Ti5Ru4Rh (P4/mmm) was studied in DFT (r2SCAN), where its temperature coefficient of resistivity at 300 K equals 0.38 % per K, its resistivity ρ at T = 77 K equals 2.6 μΩ-cm, its ρ_wire (8 nm, 300 K, best of three axes) equals 37 μΩ-cm, its current-weighted carrier mean free path ℓ (300 K) equals 11 nm, its transport relaxation time τtr (Drude model, 300 K) equals 15 fs and its carrier thermal conductivity at 300 K according to the Wiedemann–Franz law equals 35 W m-1 K-1. CaAg4Au8 (I4/mmm) was studied in DFT (r2SCAN), where its optical reflectivity R at 450 nm equals 47 %, its optical reflectivity R at 550 nm equals 72 %, its optical reflectivity R at 633 nm equals 79 % and its optical reflectivity R at 650 nm equals 80 %. Within DFT (r2SCAN), InGa2Sn2 (I4/mmm) is found to have an interband ε2 at 0.5 eV of 50, an interband ε2 at 0.75 eV of 80, an interband ε2 at 1 eV of 53, an interband ε2 at 1.25 eV of 51, an interband ε2 at 1.5 eV of 39 and an interband ε2 at 2 eV of 43. bixbyite In2O3 (Ia-3) was studied in DFT (r2SCAN), where its atomic volume equals 13.1 A^3/atom. Experiment gives it a volume of 12.94 Å³/atom (diffraction). Within DFT (r2SCAN), YPdGe3 (Cmmm) is found to have a mean interband ε″ (800–2500 nm) of 30. ZnCr2O4(111) [Fd-3m]/MnPS3(001) [C2/m] was studied in r2SCAN+rVV10, where its minimum distance across the interface d_min equals 1.66 Å. Within r2SCAN+rVV10, melt-quenched amorphous C78H22 (ρ = 2.332 g/cm³) (remark: a learned potential made the glass) is found to have a harmonic heat capacity at 100 K of 0.123 J/(g K), a harmonic heat capacity at 150 K of 0.269 J/(g K), a harmonic heat capacity at 200 K of 0.440 J/(g K), a harmonic heat capacity at 250 K of 0.621 J/(g K), a harmonic heat capacity at 300 K of 0.802 J/(g K) and a harmonic heat capacity at 400 K of 1.13 J/(g K). Mg4SeSTe2 (Aem2) was studied in DFT (r2SCAN), where its arithmetic mean of the Voigt and Reuss shear moduli equals 16.51 GPa, its E_Hill equals 44.21 GPa, its Poisson's ratio (Voigt–Reuss–Hill average) equals 0.339, its aggregate compressional wave velocity VP equals 4.487 km s⁻¹ and its aggregate shear-wave velocity VS equals 2.217 km s⁻¹.